First-principles data

* C4H12Cl6O4Ta2 (P-1): r²SCAN+D3(BJ)-ATM volume 13.5 Å³/atom
* K4Ti3S14 (C2/c): r²SCAN volume 24.3 Å³/atom
* V₁₀Cr (C2/m): r²SCAN+rVV10 volume 13.0 Å³/atom
* C₈H₁₀Cl₂O₂Ru (P1̄): r²SCAN+rVV10 volume 9.9 Å³/atom; vs measured: volume = 10.18 Å³/atom (150 K, diffraction)
* Cu₂MgSiSe₃S (Cm): r²SCAN volume 21.0 Å³/atom
* TaMoVCrC₂ (P4mm): vdW-DF3-opt1 volume 11.3 Å³/atom
* ordered PtSn₀.₅Si₀.₅S (P2₁): AM05 volume 17.7 Å³/atom
* C4H8Cl3GaO (P21/m): r²SCAN+rVV10 volume 12.4 Å³/atom; vs measured: volume = 13.33 Å³/atom (173 K, diffraction)